Calculated properties

Hg2As2O3 (space group I2_13, No. 199) was studied in HSE06+D3, where its mass density equals 6.64 g/cm^3 and its energy above the convex hull of competing phases equals 140 meV/atom.
Within HSE06+D3, indium telluride chloride (space group Pmn2_1, No. 31) is found to have a heat of formation of -0.8 eV/atom.
Measurements on Cu3Sn (ε) find a formation enthalpy of -33 kJ/mol (298 K). D03 Cu3Sn was studied in r²SCAN, where its heat of formation equals 0.1 eV/atom.
delafossite PrCuO2 was studied in r²SCAN, where its mass density equals 5.57 g/cm^3 and its energy above the convex hull of competing phases equals 36 meV/atom.
Measurements on InPO4 (Cmcm) find a volume of 11.75 Å³/atom (diffraction). Within r²SCAN, CrVO4-type indium orthophosphate is found to have a cell volume per atom of 12 Å^3/atom.
NbMo2 (space group P-3m1, No. 164) was studied in PET-MAD-S 1.6 (machine-learned potential), where its lowest q = 0 optical phonon frequency ν_opt (minus sign if imaginary) equals 166.3 cm-1.
NaFeSe2 (space group Fdd2, No. 43) was studied in r2SCAN+rVV10, where its cell volume per atom equals 24 Å^3/atom.
Within r²SCAN, NaBi(BO3)2 (space group Pa-3, No. 205) is found to have a mass density of 5.07 g/cm^3, an energy above the convex hull of competing phases of 138 meV/atom and an atomisation energy per atom of 5.12 eV/atom.
Experimentally, Ir (Fm-3m) has a volume of 14.15 Å³/atom (diffraction). fcc iridium was studied in DFT-LDA, where its cell volume per atom equals 14 Å^3/atom.
InGaBAs3 (space group Imm2, No. 44) was studied in GGA-PBEsol, where its lowest q = 0 optical phonon frequency ν_opt (minus sign if imaginary) equals 48.60 cm-1.
SnP2S6 (space group R3, No. 146) was studied in vdW-DF3-opt2, where its heat of formation equals -0.3 eV/atom.
Within GGA-PBEsol, In3PSb2 (space group Imm2) is found to have a mass density of 5.478 g/cm^3, a mean distance to the closest neighbouring atom of 2.643 Å, a unit-cell edge length a of 4.458 Å, a unit cell dimension b of 13.38 Å, a unit-cell edge length c of 6.290 Å and an average In-site bond length (4 nearest neighbors) of 2.733 Å.
Within r²SCAN, Sc3N2S (space group P-3m1, No. 164) is found to have a cell volume per atom of 13 Å^3/atom.
Within GW (G0W0@PBE), YScInN3 (space group P3m1) is found to have a calculated lowest direct bandgap of 2.873 eV.
Within PET-OMat-S (machine-learned potential), Ti3W3Al2 (space group R32, No. 155) is found to have a heat of formation of -0.2 eV/atom.
YNi12Si6 (space group R-3m, No. 166) was studied in GGA-PBE, where its magnetic moment per atom equals 0.0 μ_B/atom.
TaBr2F2 (space group Cmce, No. 64) was studied in r2SCAN+rVV10, where its max. atomic moment equals 0.42 μ_B, its magnetic polarization J equals 0.00 T and its energy change from FM to the most stable non-FM ordering equals -33 meV per magnetic atom.
Mg2Pt2BiSb (space group P2_1/m, No. 11) was studied in r²SCAN, where its heat of formation equals -0.5 eV/atom.
Within r²SCAN, Ba3Lu4O9 (space group R3, No. 146) is found to have an elastic shear modulus of 58 GPa and a Young's modulus of elasticity of 149 GPa.
ReTc3 (space group Pm-3m, No. 221) was studied in linear response in LDA, where its max. Stoner factor equals 0.48.
ordered Sn0.5Ge0.5O2 (space group I-4m2, No. 119) (biaxially strained by -4.5% in the (100) plane) was studied in PET-OMAD-S+D3(BJ) (machine-learned potential), where its E_strain equals 55.36 meV/atom and its average in-plane normal stress (+ tensile, − compressive) equals -17.68 GPa.
Within r²SCAN, NaCaYF6 (space group P3, No. 143) is found to have a heat of formation of -4.1 eV/atom.
Na2AgMnCl6 (space group P21/c) was studied in r2SCAN+U, where its cell volume per atom equals 22 Å^3/atom.
Na2FeAuF6 (space group I4/mmm, No. 139) was studied in r2SCAN+U, where its max. atomic moment equals 4.01 μ_B, its magnetic polarization J equals 0.00 T and its energy change from FM to the most stable non-FM ordering equals -22 meV per magnetic atom.
Within r²SCAN, lithium beryllium phosphate (space group R3, No. 146) is found to have a mass density of 2.71 g/cm^3, an energy above the convex hull of competing phases of -32 meV/atom and an atomisation energy per atom of 5.58 eV/atom.
A sheet of ordered In0.5Ga0.5Se (space group P3m1, No. 156) (3 layers thick) was studied in DFT-LDA, where its cleavage energy equals 0.2 J/m2.
Within r2SCAN+U, ZnFeO2 (space group P-4m2, No. 115) is found to have a max. atomic moment of 3.30 μ_B, a magnetic polarization J of 0.00 T and an energy change from FM to the most stable non-FM ordering of -96 meV per magnetic atom.
Al2SiCN2 (space group R3m, No. 160) was studied in GGA-PBEsol, where its mean linear thermal expansion coefficient at 300 K (full QHA, PBEsol) equals 3.1 10⁻⁶/K and its proportion of the expansion from γ > 0 modes offset by γ < 0 modes at 300 K in PBEsol equals 1 %.
In experiments on LiGa (Fd-3m), a = 6.2 Å (NaTl type). Within GGA-PBEsol, LiGa (space group Fd-3m) is found to have a mass density of 4.376 g/cm^3, a mean distance to the closest neighbouring atom of 2.663 Å, a unit-cell edge length a of 6.151 Å and an average Ga-site bond length (8 nearest neighbors) of 2.663 Å.
strontium diiodide (space group Fm-3m, No. 225) was studied in HSE, where its calculated lowest direct bandgap equals 3.991 eV.
Within r²SCAN, Bi2InSe4I (space group R3m, No. 160) is found to have a mass density of 6.17 g/cm^3, an energy above the convex hull of competing phases of 24 meV/atom and an atomisation energy per atom of 2.80 eV/atom.
Within r²SCAN, Cd2SbSe2I3 (space group R3m) is found to have a static k value of 65.